DFT results

- BaSrCa2S4 (space group Imma), (110) surface, ending in BaSrCa2S4 over BaSrCa2S4: r2SCAN+rVV10 out-of-plane displacement of outer strontium atoms (positive away from the slab centre) -0.08 Å, out-of-plane displacement of outer calcium atoms (positive away from the slab centre) -0.16 Å, out-of-plane displacement of outer barium atoms (positive away from the slab centre) 0.19 Å
- PbFCl-type lanthanum sulfofluoride: B3PW91 computed smallest direct gap 2.818 eV; vs experimental value: band gap 2.71 eV (powder, diffuse reflectance)
- La6SbAs3S2 (space group C2/m, No. 12): r2SCAN+rVV10 optical reflectivity R at 450 nm 30 %, optical reflectivity R at 550 nm 29 %, optical reflectivity R at 633 nm 27 %, optical reflectivity R at 650 nm 27 %
- LiZn2F5 (space group Cmcm): DFT-r2SCAN absolute value of the nuclear quadrupole coupling constant of zinc 4.53 MHz, highest zero-field quadrupole resonance frequency of the Zn nuclei 1.28 MHz